Simulation summary

## Au2 Sn1 Tb2 in P4/mbm
r²SCAN results
remark: 4f levels left out
energy above the ground-state hull: 41 meV atom⁻¹
DOS at the Fermi level: 0.39 per eV per atom
band-structure Sommerfeld coefficient γ_band: 4.55 mJ/(mol K²)
volumetric mass density: 11.76 g cm⁻³
E_form (SOC): -0.943 eV/atom

## Sc6Fe16Ga7Ge in Fm-3m
r2SCAN, quasi-harmonic to first order, at constant pressure, with the electrons' part, if any results
C_P (r²SCAN, T = 300 K): 723 J/(mol K)

## Au1 Bi3 Co1 in P21/m
PBEsol+DMFT results
Sommerfeld coefficient γ: 7.050 mJ/(mol K²)

## Fe4 Hf1 Zr1 in P-3m1
PBEsol+DMFT results
Sommerfeld coefficient γ: 70.62 mJ/(mol K²)

## ScBi2 in I4/mmm
r2SCAN+rVV10 results
energy above the ground-state hull: 134 meV atom⁻¹
E_coh per atom: 3.54 eV/atom
DOS at the Fermi level: 0.38 per eV per atom
band-structure Sommerfeld coefficient γ_band: 2.70 mJ/(mol K²)
volumetric mass density: 9.24 g cm⁻³
E_form (SOC): -0.433 eV/atom

## Ca2 Ir1 in Fm-3m
GGA-PBEsol results
frequency of the lowest Γ-point optical mode (negative values denote imaginary frequencies): 145.2 cm^-1
average linear CTE at 300 K: 12.89 ×10⁻⁶ K⁻¹
mode-averaged Grüneisen parameter at T = 300 K: 1.287
heat capacity at constant pressure (300 K): 74.52 J/(mol K)
entropy at 298.15 K: 119.25 J/(mol K)

## amorphous aluminum silicon yttrium oxynitride (Si/(Al+Si+Y) = 0.3, Y/(Al+Si+Y) = 0.3, N/(N+O) = 0.12)
r2SCAN+rVV10 results
remark: a learned potential made the glass
vibrational entropy at 300 K: 1.89 k_B per atom
zero-point energy per atom: 87.2 meV atom⁻¹

## Ba1 Ge1 Ni2 in Pmmn
r²SCAN results
vibrational contribution to the entropy at 50 K: 20.8 J/(mol K)
vibrational contribution to the entropy at 100 K: 57.2 J/(mol K)
vibrational contribution to the entropy at 200 K: 113.2 J/(mol K)
vibrational contribution to the entropy at 298 K: 150.0 J/(mol K)
vibrational contribution to the entropy at 600 K: 218.0 J/(mol K)
vibrational contribution to the entropy at 1000 K: 268.4 J/(mol K)

## Ga3 Ru1 Y3 in C2/m
r²SCAN results
energy above the ground-state hull: 13 meV atom⁻¹
E_coh per atom: 4.57 eV/atom
DOS at the Fermi level: 0.66 per eV per atom
band-structure Sommerfeld coefficient γ_band: 10.92 mJ/(mol K²)
volumetric mass density: 6.25 g cm⁻³

## Cr1 Ru3(0001) surface in P63/mmc, 4.2 Å thick film
PBEsol+DMFT results
Sommerfeld coefficient γ: 18.428 mJ/(mol K²)

## K1 S2 U1 in R-3m
r2SCAN+rVV10 results
energy above the ground-state hull: 0.0 meV atom⁻¹
E_coh per atom: 5.05 eV/atom
DOS at the Fermi level: 0.11 per eV per atom
band-structure Sommerfeld coefficient γ_band: 1.04 mJ/(mol K²)
volumetric mass density: 5.34 g cm⁻³
E_form (SOC): -1.759 eV/atom

## SrNiSi in P213
r²SCAN results
energy above the ground-state hull: 0.0 meV atom⁻¹
E_coh per atom: 4.26 eV/atom
DOS at the Fermi level: 0.20 per eV per atom
band-structure Sommerfeld coefficient γ_band: 1.38 mJ/(mol K²)
volumetric mass density: 4.66 g cm⁻³

## La2 Mg16 Zn1 in R3m
r²SCAN results
energy above the ground-state hull: 24 meV atom⁻¹
E_coh per atom: 2.02 eV/atom
DOS at the Fermi level: 0.40 per eV per atom
band-structure Sommerfeld coefficient γ_band: 18.1 mJ/(mol K²)
volumetric mass density: 2.64 g cm⁻³

## alpha-gallium oxide (Ga2O3)
harmonic phonons in HSE06 (as a correction to r2SCAN's) results
vibrational entropy at 298 K (HSE06): 81.5 J/(mol K)
HSE06 harmonic constant-volume heat capacity C_V at 298 K: 92.0 J/(mol K)
HSE06 ratio of the top to the bottom of the first phonon gap (1 if gapless): 1
highest Γ-point phonon frequency without LO-TO splitting (HSE06): 708 cm^-1
wavenumber of the largest imaginary mode at the HSE06 level (written as negative, 0 if absent): 0 cm^-1
lowest zone-center optical phonon frequency (HSE06, imaginary shown as negative): 158 cm^-1
measured: Ga2O3 (C2/m): standard entropy = 20.23 cal/(mol K) (298 K); Ga2O3 (corundum, R-3c): highest zone-centre phonon = 686.7 cm⁻¹ (film, Raman scattering); Ga2O3 (β, C2/m): heat capacity = 92.05 J/(mol K) (300.79 K, corrected for impurities)

## Ba1 Ga2 Ge1 Zn1 in Imm2
r²SCAN results
energy above the ground-state hull: 21 meV atom⁻¹
E_coh per atom: 3.07 eV/atom
DOS at the Fermi level: 0.20 per eV per atom
band-structure Sommerfeld coefficient γ_band: 2.35 mJ/(mol K²)
volumetric mass density: 6.25 g cm⁻³

## Cu1 Mg5 Pd4 in P4/mmm
r²SCAN results
energy above the ground-state hull: 13 meV atom⁻¹
E_coh per atom: 3.47 eV/atom
DOS at the Fermi level: 0.36 per eV per atom
band-structure Sommerfeld coefficient γ_band: 8.4 mJ/(mol K²)
volumetric mass density: 6.50 g cm⁻³

## Ag2 Mn1 Se4 Sn1 in Pmn21
r2SCAN+rVV10 results
vibrational contribution to the entropy at 50 K: 76.0 J/(mol K)
vibrational contribution to the entropy at 100 K: 157.6 J/(mol K)
vibrational contribution to the entropy at 200 K: 273.6 J/(mol K)
vibrational contribution to the entropy at 298 K: 348.8 J/(mol K)
vibrational contribution to the entropy at 600 K: 485.6 J/(mol K)
vibrational contribution to the entropy at 1000 K: 586.4 J/(mol K)

## Au3 Ba2 Ge1 in Pmm2
r²SCAN results
energy above the ground-state hull: 46 meV atom⁻¹
E_coh per atom: 3.78 eV/atom
DOS at the Fermi level: 0.49 per eV per atom
band-structure Sommerfeld coefficient γ_band: 6.84 mJ/(mol K²)
volumetric mass density: 9.21 g cm⁻³
E_form (SOC): -0.740 eV/atom

## Bi2 Pd3 Se2 in I213
r²SCAN results
energy above the ground-state hull: 4 meV atom⁻¹
E_coh per atom: 3.50 eV/atom
DOS at the Fermi level: 0.25 per eV per atom
band-structure Sommerfeld coefficient γ_band: 4.13 mJ/(mol K²)
volumetric mass density: 9.62 g cm⁻³
E_form (SOC): -0.338 eV/atom

## Al7 Ga2 W2 in C2/m
r²SCAN results
energy above the ground-state hull: 104 meV atom⁻¹
E_coh per atom: 4.31 eV/atom
DOS at the Fermi level: 0.28 per eV per atom
band-structure Sommerfeld coefficient γ_band: 7.4 mJ/(mol K²)
volumetric mass density: 6.56 g cm⁻³
E_form (SOC): -0.045 eV/atom

## Au2 Ba6 Zn1 in Fmmm
r2SCAN+rVV10 results
energy above the ground-state hull: 0.0 meV atom⁻¹
E_coh per atom: 2.92 eV/atom
DOS at the Fermi level: 0.93 per eV per atom
band-structure Sommerfeld coefficient γ_band: 19.62 mJ/(mol K²)
volumetric mass density: 5.76 g cm⁻³
E_form (SOC): -0.397 eV/atom

## praseodymium oxytelluride (Pr2O2Te) in I4/mmm
r²SCAN results
constant-volume heat capacity at 50 K: 36.5 J/(mol K)
constant-volume heat capacity at 100 K: 65.5 J/(mol K)
constant-volume heat capacity at 200 K: 96.0 J/(mol K)
constant-volume heat capacity at 298 K: 109.0 J/(mol K)
constant-volume heat capacity at 600 K: 120.5 J/(mol K)
constant-volume heat capacity at 1000 K: 123.0 J/(mol K)

## Mg2 Sn2 Y1 Zn1 in Pmc21
r²SCAN results
energy above the ground-state hull: 118 meV atom⁻¹
E_coh per atom: 2.94 eV/atom
DOS at the Fermi level: 0.37 per eV per atom
band-structure Sommerfeld coefficient γ_band: 5.22 mJ/(mol K²)
volumetric mass density: 5.21 g cm⁻³
E_form (SOC): -0.356 eV/atom

## Ga1 Pt6 Zn5 in Immm
r²SCAN results
energy above the ground-state hull: 4 meV atom⁻¹
E_coh per atom: 4.33 eV/atom
DOS at the Fermi level: 0.18 per eV per atom
band-structure Sommerfeld coefficient γ_band: 5.0 mJ/(mol K²)
volumetric mass density: 15.24 g cm⁻³
E_form (SOC): -0.608 eV/atom